Calculated properties

According to PBEsol, KAg<sub>3</sub>TiSe<sub>4</sub> [P-43m] has a Young's modulus (Hill average) of 8.66 GPa and a Poisson's ratio (Hill average) of 0.460. At the r2SCAN level, Fe2Ir3Zn [P4/mmm] shows a states at Fermi level with spin-orbit coupling of 0.35 per eV per atom and a cohesive energy with spin-orbit coupling of 5.17 eV/atom. At the ωB97X level, Cu<sub>3</sub>AgZn<sub>2</sub>Si<sub>2</sub>Te<sub>8</sub> [C2] (+0.5% biaxial strain in the (010) plane) shows a calculated band gap of 5.12 eV. At the r2SCAN+rVV10 level, the (101) surface of LaSbTe [P4/nmm] (ending in Te over Sb) shows a work function of 4.99 eV. At the HSE06 with spin–orbit coupling level, p-type conduction in SbB<sub>3</sub>O<sub>6</sub> [C2] shows a Seebeck coefficient at 600 K (doping 1e+18 per cm³) of 741 μV/K, a Seebeck coefficient at 600 K (doping 1e+19 per cm³) of 542 μV/K, a Seebeck coefficient at 600 K (doping 1e+20 per cm³) of 345 μV/K and a Seebeck coefficient at 600 K (doping 1e+21 per cm³) of 158 μV/K. At the PET-OMAD-S (machine-learned potential) level, Hf2NbGe [P4/mmm] shows an energy of formation of -0.37 eV per atom. According to r2SCAN+rVV10, K2SBr2Cl4 [I4/m] has an electron density of states mass of 1.3 m_e, an effective density of conduction states at 300 K of 3.7e+19 per cm³, a distance to the next conduction band of 1.13 eV, a hole mass of 1.5 m_e, a hole density of states mass of 1.9 m_e and an effective density of valence states at 300 K of 6.5e+19 per cm³. According to r2SCAN, the (110) surface of MgSiO3 post-perovskite [Cmcm] (10.3 Å film) has a surface electron affinity of 2.15 eV. According to r2SCAN with HSE06 band edges, Mg vacancy in Ag2MgSiS4 [I-4] (remark: further charges may be stable) has a transition level below conduction band (+2/0) of 2.63 eV. According to r2SCAN+rVV10 with HSE06 band edges, substitutional manganese on the gallium site (Mn<sub>Ga</sub>) in Ga<sub>2</sub>Te<sub>3</sub> (gallium(III) telluride) [Cc] (site 4a at 0 0.09 0, in the growth that favours it most) (remark: further charges may be stable) has a formation energy with Fermi level at valence band top (charge -2) of 2.59 eV. According to r2SCAN+rVV10 with HSE06 band edges, Fm-3m SrF<sub>2</sub>(111) deposited on Immm CsS(101), fit 4 has a valence offset (film less substrate) of -3.91 eV and a conduction offset (film less substrate) of 2.45 eV. At the r2SCAN+rVV10 level, C<sub>6</sub>H<sub>10</sub>Cl<sub>2</sub>N<sub>4</sub> [P2<sub>1</sub>/c] shows a volume of 9.7 Å³ per atom. In the lab, it shows a volume of 10.01 Å³/atom (150 K, diffraction).